Computed values

crystal  space group  system  functional  remark  result  measured
Ni3B  P21/m  -  r²SCAN  -  imaginary part of the interband dielectric function at 3 eV 11; imaginary part of the interband dielectric function at 5 eV 6.8  -
BaLa2Ni4Ga2  C2/m  -  r²SCAN  -  Ni 3d orbital occupancy per atom 8.9; nickel 3d band centre (filled states only, Fermi level at zero) -1.79 eV; Ga 4s orbital occupancy per atom 1.3; gallium 4s band centre (filled states only, Fermi level at zero) -6.79 eV; Ga 4p orbital occupancy per atom 2.6; gallium 4p band centre (filled states only, Fermi level at zero) -2.49 eV  -
C49 ZrSi2(010) on top of L12 ScRh3(100)  -  -  r2SCAN+rVV10  -  smallest cross-interface atomic separation 2.27 Å  -
LiY3MgAs4  R3m  temperature: 300  r2SCAN+rVV10  -  κ_L along c at 300 K (r2SCAN-BTE) 8.87 W m-1 K-1  -
CeGa2(11-20) slab  P6/mmm  thickness t = 6.3 Å  GGA-PBEsol  -  density of states within about 0.2 eV of the Fermi energy 3.043 states/eV per atom; spin polarization near the Fermi level 60.92 %; largest local spin magnetic moment μ_spin 0.822 μ_B  -
Sc2CSe  P6_3/mmc  -  PET-OMAD-S (machine-learned potential)  -  bulk modulus B_0 114 GPa  -
Sr2Ni2Ge  R-3m  -  r2SCAN+rVV10  -  average Bader volume of Sr 35.8 Å^3; average Bader volume of Ni 19.0 Å^3; average Bader volume of Ge 21.2 Å^3  -
Sr8PdGa2  C2/m  -  r²SCAN  -  volume magnetization μ_0M 0.014 T; spin polarisation at the Fermi level -10 %  -
Pr2SnS5  Pbam  -  r²SCAN  without LO-TO splitting  highest Γ-point phonon frequency 334 cm⁻¹  -
Pt3Sn2SeS9  Cm  -  HSE06+D3(BJ)  -  theoretical band gap E_g 1.7 eV  -
CaHf2Pt2  I4/mmm  -  r²SCAN  -  optical absorption per unit volume of a small spherical particle in water between 400 and 700 nm 21 μm²/μm³; optical absorption per unit volume of a small spherical particle in water between 700 and 1350 nm 7.1 μm²/μm³  -
malayaite (CaSnSiO5)  -  -  revPBE+D3  -  lattice parameter a 6.696 Å; cell length b 8.959 Å; c lattice constant 7.172 Å; β 113.23 °  a = 6.668 Å (X-ray diffraction, on the paper's own axes)